Measured properties

PrFe4P12 (filled skutterudite, Im-3, 34 atoms per cell) by measurement -> unit cell volume 477.3 Å³, or 14.04 Å³ per atom
H5C4SN2Cl (Cmcm, Z = 4, 295 K, diffraction) by measurement -> unit cell volume 677.2 Å³, or 13.02 Å³ per atom
LiH6NO6 (Cmcm, Z = 4, diffraction) by measurement -> unit cell volume 518.7 Å³, or 9.26 Å³ per atom
H6C5N2 (I-4, 208 atoms per cell, 123 K, diffraction) by measurement -> unit cell volume 2046 Å³, or 9.83 Å³ per atom
RbUCrO6 (P21/c, Z = 4, 293 K, diffraction) by measurement -> unit cell volume 577.4 Å³, or 16.04 Å³ per atom
CrI2 (Cmc21, Z = 4, diffraction) by measurement -> unit cell volume 401.1 Å³, or 33.43 Å³ per atom
H5C2Cl (P21/c, Z = 4, 120 K, diffraction) by measurement -> unit cell volume 353.7 Å³, or 11.05 Å³ per atom
Ba2FeWO6 (Fm-3m, 40 atoms per cell, diffraction) by measurement -> unit cell volume 538.4 Å³, or 13.46 Å³ per atom
CsCuCl3 (P6122, Z = 6) by measurement -> unit cell volume 819.7 Å³, or 27.32 Å³ per atom
CoAsS (F1 type (cubic), P213, 12 atoms per cell) by measurement -> unit cell volume 171 Å³, or 14.25 Å³ per atom
Sr2MnGe2S6O (P-421m, 24 atoms per cell, 295 K, powder X-ray diffraction) by measurement -> unit cell volume 562 Å³, or 23.42 Å³ per atom
EuCdPd (Pnma, 12 atoms per cell, diffraction) by measurement -> unit cell volume 283.3 Å³, or 23.61 Å³ per atom
C14H16N14Zn (C2/m, 90 atoms per cell, 293 K, diffraction) by measurement -> unit cell volume 976.4 Å³, or 10.85 Å³ per atom
NaIn (Fd-3m, Z = 8, diffraction) by measurement -> unit cell volume 390.9 Å³, or 24.43 Å³ per atom
CuAlSe2 (chalcopyrite, I-42d, Z = 4) by measurement -> unit cell volume 344.7 Å³, or 21.55 Å³ per atom
Ca3(PO4)2 (R-3m, hexagonal axes, Z = 3) by measurement -> unit cell volume 445.5 Å³, or 11.42 Å³ per atom
Ca2ZnSi2O7 (hardystonite, P-421m, Z = 2) by measurement -> unit cell volume 307.2 Å³, or 12.80 Å³ per atom
Ru2B3 (P63/mmc, Z = 2, neutron powder diffraction) by measurement -> unit cell volume 93.66 Å³, or 9.37 Å³ per atom
Fe2B2Gd (CeAl2Ga2 type, I4/mmm, Z = 2) by measurement -> unit cell volume 120.4 Å³, or 12.04 Å³ per atom
ThO (cubic, Fm-3m, 8 atoms per cell) by measurement -> unit cell volume 149 Å³, or 18.63 Å³ per atom
CrVO4 (orthorhombic CrVO4-type (phase III), Cmcm, Z = 4, 300 K, powder XRD) by measurement -> unit cell volume 273.2 Å³, or 11.38 Å³ per atom
C6H13BrNO (P-1, Z = 2, 173 K, diffraction) by measurement -> unit cell volume 397.6 Å³, or 9.04 Å³ per atom
La3Co4Sn13 (Pm-3n, Z = 2, single crystal, 298 K, single-crystal X-ray diffraction) by measurement -> unit cell volume 896.7 Å³, or 22.42 Å³ per atom
ZrMn2 (P63/mmc, 12 atoms per cell, powder, X-ray diffraction) by measurement -> unit cell volume 181.4 Å³, or 15.12 Å³ per atom